Simulation summary

[rSCAN] manganese phosphorus trisulfide, sheet (remark: not the ground state): max. atomic spin moment m_s = 4.244 μB
[LDA+U] chromium(II,III) fluoride [C2/c, No. 15], -2.25% uniaxial strain along [010]: max. atomic spin moment m_s = 2.981 μB [observed: unstrained Cr2F5 (C2/c): ordered moment = 2.66 μB (for Cr, 2 K, neutron powder diffraction)]
[DFT (PBE)] MoCoSi [F-43m]: max. atomic spin moment m_s = 0.179 μB
[PBE+U] EuAuIn4 [Cmcm, No. 63]: max. atomic spin moment m_s = 6.740 μB
[DFT-LDA] CeCuZnP2 [P3m1, No. 156]: max. atomic spin moment m_s = 0.720 μB
[DFT (PBE)] sigma-Ni2P2O7 [P21/c] (remark: not the ground state): max. atomic spin moment m_s = 1.658 μB
[r2SCAN meta-GGA] scandium aluminate perovskite, Hf substitutional on Sc (Hf_Sc), 25% Hf: max. atomic spin moment m_s = 0.315 μB
[PBE0] cobalt titanate [R-3, No. 148]: max. atomic spin moment m_s = 2.600 μB [observed: ordered moment = 3.08 μB (for Co, at 1.5 K, by neutron diffraction, on a powder)]
[PBE+U] NaB2VO6 [Pmn2_1, No. 31]: max. atomic spin moment m_s = 0.000 μB
[DFT (PBE)] BaMn6Ni3P5 [P6_3/mmc, No. 194]: max. atomic spin moment m_s = 0.910 μB
[r2SCAN meta-GGA] BaY2Ni2O7 [I4/mmm, No. 139]: max. atomic spin moment m_s = 1.060 μB
[DFT-LDA] La2NiTiO6 [Fm-3m]: max. atomic spin moment m_s = 1.465 μB [observed: La2NiTiO6 (P21/c): ordered moment = 2.05 μB (for Ni, 1.5 K, neutron powder diffraction)]
[HSE03] Sr3Fe2O5Cl2 [I4/mmm, No. 139] (remark: not the ground state): max. atomic spin moment m_s = 3.886 μB [observed: ordered moment = 4.4 μB (for Fe, neutron powder diffraction at low temperature)]
[DFT-LDA] Zr2FeSe2S2 [Cm], +1% biaxial strain in the (001) plane, other dimensions held: max. atomic spin moment m_s = 2.455 μB
[DFT (PBEsol)] VGeO4 [Cmmm, No. 65], 1 + 1 superlattice: max. atomic spin moment m_s = 0.916 μB
[DFT (PBE)] Sr2Co2O5 [P4/mmm]: max. atomic spin moment m_s = 2.238 μB [observed: SrCoO2.5 (Ima2): ordered moment = 3.12 μB (for Co, give or take 0.13, the larger of two, on the octahedral site, at 10 K, by neutron diffraction, on a powder)]